According to lab measurements, AgGaS2 (I-42d, 16 atoms per cell, single crystal) has a cell volume of 338 Å³.
In the laboratory, MnBi12O20 (I23, Z = 2, 293 K, diffraction) shows a cell volume of 1070 Å³.
According to lab measurements, Gd (hcp, P63/mmc, 2 atoms per cell, 293 K, X-ray diffraction) has a cell volume of 66 Å³.
In the laboratory, PbS (Fm-3m, Z = 4, diffraction) shows a cell volume of 208 Å³.
In the laboratory, Dy4CrGa12 (Im-3m, Z = 2, 295 K, diffraction) shows a cell volume of 630 Å³.
In the laboratory, CdH16C6N2Cl4 (Pnma, 116 atoms per cell, 293 K, diffraction) shows a cell volume of 1220 Å³.
In the laboratory, Ru (P63/mmc, 2 atoms per cell, powder, X-ray diffraction) shows a cell volume of 27 Å³.
According to lab measurements, Co (bcc, Im-3m, 2 atoms per cell) has a cell volume of 22 Å³.
In the laboratory, C (graphite, P63/mmc, 4 atoms per cell, 288 K, X-ray diffraction) shows a cell volume of 35 Å³.
According to lab measurements, TaCl4 (C2/m, Z = 4, diffraction) has a cell volume of 492 Å³.
According to lab measurements, BaZnP2O7 (P-1, 22 atoms per cell, diffraction) has a cell volume of 286 Å³.
In the laboratory, SrTb2Fe2O7 (P42/mnm, 48 atoms per cell, diffraction) shows a cell volume of 596 Å³.
In the laboratory, TlBiP2S6 (P21, Z = 2, 273 K, diffraction) shows a cell volume of 476 Å³.
In the laboratory, BAs (F-43m, Z = 4, powder, 300 K, X-ray diffraction) shows a cell volume of 109 Å³.
According to lab measurements, WC (δ-WC, hexagonal, P-6m2, 2 atoms per cell, 298 K) has a cell volume of 21 Å³.
According to lab measurements, GeP2H16C6Br2 (C2/c, 108 atoms per cell, 120 K, diffraction) has a cell volume of 1230 Å³.
According to lab measurements, LaP (NaCl type, Fm-3m, 8 atoms per cell) has a cell volume of 219 Å³.
In the laboratory, GeBi4Te7 (P-3m1, 12 atoms per cell, powder XRD) shows a cell volume of 394 Å³.
According to lab measurements, Cu (fcc, Fm-3m, 4 atoms per cell, X-ray diffraction) has a cell volume of 47 Å³.
In the laboratory, HoMn6Sn6 (P6/mmm, 13 atoms per cell) shows a cell volume of 239 Å³.
According to lab measurements, Ba2CoP2O8 (P21/c, 52 atoms per cell, diffraction) has a cell volume of 756 Å³.
According to lab measurements, K5Te3 (I4/m, 32 atoms per cell, diffraction) has a cell volume of 1240 Å³.
According to lab measurements, Ba2DySbO6 (Fm-3m, 40 atoms per cell, neutron powder diffraction) has a cell volume of 598 Å³.
In the laboratory, Ga7Rb (hR16, R-3m, hexagonal axes, Z = 6) shows a cell volume of 1080 Å³.
In the laboratory, Mg2SiB2Ir5 (P4/mbm, Z = 2, diffraction) shows a cell volume of 251 Å³.
According to lab measurements, C5H3NO2S (P21/c, Z = 4, 293 K, diffraction) has a cell volume of 566 Å³.
According to lab measurements, Cs2PO3F (Pnma, 28 atoms per cell, 240 K, diffraction) has a cell volume of 585 Å³.
In the laboratory, CePdGa6 (layered tetragonal, P4/mmm, Z = 1, single crystal X-ray diffraction) shows a cell volume of 149 Å³.
In the laboratory, CeNi5 (P6/mmm, Z = 1, experimental value quoted from Buschow) shows a cell volume of 83 Å³.
In the laboratory, Ga4Bi2O9 (Pbam, 30 atoms per cell, 300 K, diffraction) shows a cell volume of 388 Å³.
According to lab measurements, LiGa (NaTl type (B32), Fd-3m, 16 atoms per cell) has a cell volume of 239 Å³.
In the laboratory, C8N8O5 (P212121, 84 atoms per cell, 293 K, diffraction) shows a cell volume of 1180 Å³.